With r²SCAN+rVV10, we obtain for C14H8N4S2 (P2_1/c, #14) a V/N of 10.5 A^3/atom.
With r²SCAN+rVV10, we obtain for the (101) facet of As2 O1 S1 Sr5 (P4/mmm, #123) (terminated by a half layer of Sr2O, with Sr beneath, from the bulk band edges) a surface IP of 2.39 eV.
Calculations on Mg1 O3 Sb1 (R3, #146) with Boltzmann equation in r²SCAN yield an average phonon broadening relative to mode frequency at 300 K from the BTE with the r2SCAN functional of 22.00 %.
Calculations on In5 Sn1 Zr6 (Immm, #71) with r2SCAN yield a plasma frequency ω_p of 4.29 eV, a root-mean-square Fermi velocity of 5.49 ×10⁵ m/s, a figure of merit ρ_0λ of 15.5 ×10⁻¹⁶ Ω m², a smallest principal plasma frequency of 3.40 eV, a Drude plasma energy (maximum over directions) of 4.68 eV and a resistivity scaling figure of merit ρλ for the best axis of 13.1 ×10⁻¹⁶ Ω m².
With r²SCAN+U, we obtain for cubic KMnF3 a computed E_g (direct) of 4.16 eV.
With r2SCAN, we obtain for ScGa6Al2 (P21/c) an ε_2^inter(3 eV) of 18 and an ε_2^inter(5 eV) of 5.0.
With r²SCAN+U, we obtain for La2CuFeO6 (P21/c) a J_s of 0.29 T.
Calculations on ordered PtS0.75Se1.25 (P3m1, #156) ((0001) plane strained biaxially by +3%) with rVV10 yield a N(E) within ~0.4 eV of E_F of 0.284 states/eV per atom, an E_strained − E_unstrained of 18.88 meV per atom and a mean in-plane normal stress in the tension-positive convention of 4.830 GPa.
Calculations on ScGe(010) (Cmcm) grown on Cu2ZnGeSe4(001) (I-42m) with r²SCAN+rVV10 (remark: this method failed a lab check: work of separation) yield a work of interfacial separation of 1.51 J m-2.
Calculations on NiAgTe (P4/nmm) with HSE06 yield a min. optical phonon freq. at Γ (imag. as negative) of 60.66 cm⁻¹.
Calculations on Al6 Nb1 Rh4 Ta1 (I4/mmm, #139) with LDA yield a V/N of 14.0 A^3/atom.
With r²SCAN+rVV10 and r²SCAN, we obtain for Ba2 Bi1 O1 Sb1 Sr2 (I4mm, #107) a wavenumber of the most intense infrared band of 256 cm⁻¹, a maximum IR mode intensity of 1408 km/mol, a total infrared intensity of 2885 km/mol and a highest longitudinal-optic (LO) polar mode frequency of 293 cm⁻¹.
Calculations on holes in Zr3Ni4Bi2Sb2 (I-42m) with r²SCAN + SOC (remark: The undoped crystal's own electrons and holes change the coefficient by 10 μV/K or more up to 10¹⁸ per cm³ at 600 K and up to 10¹⁹ at 900 K, and the second set's often at heavier doping and lower temperature too. Those values, of which some even have their sign reversed, hang on the gap, and on giving electrons and holes the same relaxation time. HSE06 gives these bands a gap of 0.59 eV) yield a thermoelectric power (TEP) at 900 K with doping of 1e+18 per cubic centimetre of -52 μV K⁻¹, a thermoelectric power (TEP) at 900 K with doping of 1e+19 per cubic centimetre of 182 μV K⁻¹, a thermoelectric power (TEP) at 900 K with doping of 1e+20 per cubic centimetre of 272 μV K⁻¹ and a thermoelectric power (TEP) at 900 K with doping of 1e+21 per cubic centimetre of 118 μV K⁻¹.
Calculations on Ag1 Pd1 Sc1 Y1 (P4mm, #99) with r2SCAN yield a plasma frequency ω_p of 5.60 eV, a root-mean-square Fermi velocity of 5.64 ×10⁵ m/s, a figure of merit ρ_0λ of 9.27 ×10⁻¹⁶ Ω m², a smallest principal plasma frequency of 5.32 eV, a Drude plasma energy (maximum over directions) of 5.73 eV and a resistivity scaling figure of merit ρλ for the best axis of 8.96 ×10⁻¹⁶ Ω m².
Calculations on Bi1 Ca2 Ge3 Pt4 (P-4m2, #115) with r2SCAN yield an E_form of -0.71 eV atom⁻¹.
Calculations on Al on Zn's site in CdZn4Te4S (Imm2) (site 4d at 0 0.41 0.05) with DD-RSH-CAM (remark: further charges may be stable) yield a (+/-) transition level above the valence band of 2.36 eV and a (+/-) transition level below the conduction band of 0.07 eV.
With PET-OMat-S (machine-learned potential), we obtain for Co1 Nb4 (Fmmm, #69) a min. optical phonon freq. at Γ (imag. as negative) of 74.61 cm⁻¹.
With r2SCAN, we obtain for the (100) facet of ordered Mg0.125Zn0.875Se (F-43m, #216) (terminated by a half layer of Zn, with 4 Se beneath, from the bulk band edges) a surface IP of 5.75 eV.
Calculations on Ag2MgScF7 (Imm2) with r2SCAN yield a conduction-band effective mass along a of 0.60 mₑ, an electron effective mass along b of 0.62 mₑ and an electron mass parallel to the c-axis of 0.63 mₑ.
As measured, Cl1 K1 Mo1 O5 P1 (C2/m) has an ordered moment of 0.54 μB (for Mo, 1.5 K, neutron powder diffraction). Calculations on Cl1 K1 Mo1 O5 P1 (P4/nmm, #129) with HSE06 yield a highest Mo on-site moment magnitude within atom-centered spheres of 0.41 μ_B.
Calculations on Cd1 Mg1 Se1 Te1 (R3m, #160) ((10-10) plane strained biaxially by -2%) with PBEsol (remark: without LO-TO splitting) yield a highest phonon wavenumber at q = 0 (without LO–TO splitting) of 254 cm⁻¹.
With r2SCAN, we obtain for Fe1 Ru3 Zr4 (P4/mmm, #123) a total magnetic moment per atom of 0.00 μB per atom.
With r2SCAN, we obtain for the Nb3Ag/HfO2 interface (remark: a learned potential made the glass) a work function of the separated electrode of 3.863 eV and a work of separation W_sep without relaxation of 1.888 J m-2.
Calculations on Si1 Ti1 (P4/mmm, #123) with HSE06 yield a min. optical phonon freq. at Γ (imag. as negative) of 217.6 cm⁻¹.